Simulation summary

r2SCAN predicts that chalcopyrite-type CuPN2 (300 K) has a percentage ratio of third-order to harmonic forces under classical thermal sampling of 14, a four-phonon percentage of the total scattering rate of heat-carrying phonons of 18 and a percentage of lattice thermal conductivity from wave-like tunnelling of 2.
r²SCAN+U gives Ba3Fe2O8 [C2/m, monoclinic] a magnetic moment of 0.00 μB per atom.
r²SCAN+U predicts that Cu3Cr4(PO4)6 [P-1, triclinic] has an E(VB) − E(VB−1) in the spin channel of the valence-band maximum of 0.02 eV.
r2SCAN predicts that a (01-12)-oriented Ta6Zn7 surface [R-3m, rhombohedral] (outermost layer TaZn2, subsurface Ta) has an outward relaxation of surface Zn atoms relative to the slab center of 0.03 Å and an outward relaxation of surface Ta atoms relative to the slab center of -0.23 Å.
r2SCAN predicts that Tl2Ag2US4 [C2/m, monoclinic] (300 K) has a cutoff frequency for 50% of the phonon heat transport of 28 cm⁻¹ and a cutoff frequency for 90% of the phonon heat transport of 181 cm⁻¹.
r²SCAN with HSE06 band edges predicts that a Pd3Sn contact to InGaAs2(110) (remark: this method failed its lab check) has a ΦBn of -0.04 eV and a ΦBp of 0.56 eV.
r2SCAN predicts that a (110)-oriented ordered NiGe0.5Si0.5 surface [Pmc2_1, orthorhombic] (outermost layer GeSi, subsurface 2 Ni) has a γ_surf of 1.46 J m-2.
rev-vdW-DF2 gives SnV2S5Te [P3m1, trigonal] a magnetic moment of 0.15 μB per atom.
WC predicts that a (100)-oriented Zr6PdIn surface [I4/mmm, tetragonal] (8.8 Å thick layer) (remark: doubtful: it includes the strain energy of another functional's geometry) has a γ_surf of 1.75 J m-2.
r2SCAN predicts that Ge2Si2O7 [C2/c] has a G-modulus of 22 GPa and an elastic modulus (E) of 52 GPa.
PBEsol gives hexagonal close-packed Pd a density of states within about 0.4 eV of the Fermi energy of 1.881 states/eV per atom, a polarization-averaged intraband plasma energy of 6.747 eV, an intraband plasma frequency ωp (E ∥ c) of 6.641 eV, a (ρλ)_avg over directions of 4.040 10⁻¹⁶ Ω m², a basal-plane ρλ of 3.770 10⁻¹⁶ Ω m² and a ρλ product along [001] of 4.713 10⁻¹⁶ Ω m². In the lab, Pd (Fm-3m) shows a plasma energy of 5.67 eV (from infrared Drude fit, optical) and a plasma energy of 5.46 eV (Drude fit by eye to infrared optical constants).
PBEsol+SOC predicts that Ta5Os [P4/mmm, tetragonal] has a density of states within about 0.2 eV of the Fermi energy of 0.727 states/eV per atom.
MACE-MPA-0 (machine-learned potential) predicts that TaCoPtAl5 [Pmm2, orthorhombic] has an atomic volume of 14.4 A^3/atom.
r2SCAN gives NbTa2Ru3 [Cmmm, orthorhombic] a formation energy from the elements of -0.25 eV atom⁻¹.
PBEsol predicts that BaZnO2 [P3_121, trigonal] has an ε(0) of 14.6.
r2SCAN gives TlSbF4 [C2] (remark: doubtful) a hole eff. mass (directional harmonic avg.) of 1.772 m₀.
r²SCAN+rVV10 predicts that BaGaBi3 [Pmn2_1, orthorhombic] has a barium 5p occupation number per atom of 6.0, an EF-referenced center of mass of the occupied Ba 5p partial DOS of -14.36 eV, a gallium 4s occupation number per atom of 1.4, an EF-referenced center of mass of the occupied Ga 4s partial DOS of -6.20 eV, a gallium 4p occupation number per atom of 2.1 and a bismuth 6s occupation number per atom of 1.8.
r2SCAN gives CsAl3P6O20 [Aea2, orthorhombic] a formation energy from the elements of -2.67 eV atom⁻¹.
r²SCAN+U+rVV10 gives Cs3CuCl5 [I422, tetragonal] an atomic volume of 33.3 A^3/atom.
r2SCAN predicts that UNi4In [F-43m] has a formation energy from the elements of -0.24 eV atom⁻¹.
r²SCAN+rVV10 gives CsInBr3 [P-1, triclinic] a hole mass along an axis tilted 2° from [101] of 0.86 m₀, a hole mass along an axis tilted 23° from [10−1] of 10 m₀ and a mh* (11° from b*) of 23 m₀.
r²SCAN + SOC predicts that ordered In0.5Al0.5P [P-4m2, tetragonal] has a thermopower S (undoped, a direction, 900 K) of -59 μV/K and an undoped c-axis Seebeck coefficient at 900 K of -430 μV/K.
r²SCAN+rVV10 gives C9H8Cl3NO2 [P-1, triclinic] a hole mass along an axis tilted 13° from [011] of 4.7 m₀, an effective mass of holes at 3° to the bc-plane normal of 17 m₀ and a hole effective mass mh* at 14° from [010] of 37 m₀.
r2SCAN predicts that BiGa2S4 [P4/nnc, tetragonal] has a formation energy from the elements of -0.72 eV atom⁻¹.